Pb₄GaVO₈ [Cmmm], under an applied pressure of 2 GPa by r²SCAN -> V/N 13.5 Å³/atom
non-crystalline Si₀.₇₅Al₀.₂₅O₀.₈₀₅N₀.₇₁₄ by r²SCAN+rVV10 (remark: a learned potential made the glass) -> optical relative permittivity ε_opt 3.18, zero-frequency dielectric constant 7.10
Ba₃Al₃As₅ [R3̄c], Al monovacancy (V_Al), Wyck. 18e, frac. coords 0.27 0 0.25, defect's lowest-energy growth limit by r²SCAN+rVV10 with HSE06 band edges (remark: further charges may be stable) -> formation energy in the +3 charge state with the Fermi level at the valence band maximum 1.41 eV, formation energy in the +2 charge state with the Fermi level at the valence band maximum 1.36 eV, formation energy in the +1 charge state with the Fermi level at the valence band maximum 1.41 eV, formation energy in the -1 charge state with the Fermi level at the valence band maximum 1.65 eV, formation energy in the -3 charge state with the Fermi level at the valence band maximum 3.95 eV
Pb₂HgO₂Cl₂ [C2/m] by r²SCAN+rVV10 (remark: without LO-TO splitting) -> highest optical phonon frequency at Γ 560 cm⁻¹
Ge(100)/BaO(100) by r²SCAN+rVV10 with HSE06 band edges -> hole barrier from Ge into BaO 3.15 eV, electron barrier from BaO into Ge 0.592 eV
Sc₂Ir₅P₂ [P4/mmm] by r²SCAN -> bare Drude plasma energy 3.37 eV, lowest of the three principal unscreened plasma energies 2.90 eV, absorptance averaged over the solar spectrum in the opaque limit 45 %, daylight transmission at 10 nm thickness 15 %, mean imaginary dielectric constant ε₂ due to interband transitions at wavelengths of 800 to 2500 nm 25
La₄Mg₇Ge₆ [C2/m] by r²SCAN -> absorption cross section per unit volume of a small sphere in water from 400 to 700 nm 12 μm²/μm³, absorption cross section per unit volume of a small sphere in water from 700 to 1350 nm 4.0 μm²/μm³
AuCdAlS₃ [Cm] by r²SCAN -> effective mass of electrons 0.20 m0
amorphous AlN, interstitial N by HSE06 (remark: this method missed its lab check in oxides; a learned potential made the glass; only 2 of 6 sites gave a value) -> SD of vertical charge transition level from E_VBM across defect sites (q: 0 → +1) 0.06 eV
ScTiNi2 [P4/mmm] by LDA -> DOS within ~0.2 eV of E_F 1.041 states/eV per atom, average Fermi velocity 3.166 10⁵ m/s
In₂GaAl₃P₆ [C2], neutral P monovacancy (V_P) (next to 2 Al and 2 In), 36 atoms/cell by SOGGA (remark: doubtful: the moment doesn't fit the electron count, so bands are partly filled on this k-mesh) -> total magnetic moment per cell 0.831 μ_B, maximum atom-resolved spin moment 0.053 μ_B
Ga₂GeO₅ [Cmcm], interstitial Ga (Gaᵢ), Δμ at the growth limit of lowest defect ΔH_f by r²SCAN with HSE06 band edges (remark: further charges may be stable) -> formation energy in the +3 charge state with the Fermi level at the valence band maximum -7.15 eV
YAB (YAl₃(BO₃)₄) by GW (G0W0 from r²SCAN) -> theoretical band gap 8.91 eV [measured: optical gap 7.29 eV (vacuum-ultraviolet transmission cutoff)]
ordered Hf₀.₅Ti₀.₅O₂ [Pm], in the unit cell of HfZrO₄ by PBEsol+DMFT -> largest local d moment surviving at long times in the paramagnet 0.000 μ_B, maximum equal-time d-shell moment 1.155 μ_B
Sr2Cu4ZnSi3 [C222], Ge substituting for Si (4-fold site), 1 in 9 by HSE06 (remark: doubtful: it includes the strain energy of another functional's geometry) -> substitution energy -0.21 eV
Sc₂TiZn₃ [P4/mmm] by r²SCAN -> bare Drude plasma energy 3.32 eV, lowest-energy plasmon 13.78 eV, absorptance averaged over the solar spectrum in the opaque limit 48 %, daylight transmission at 10 nm thickness 27 %, mean imaginary dielectric constant ε₂ due to interband transitions at wavelengths of 800 to 2500 nm 19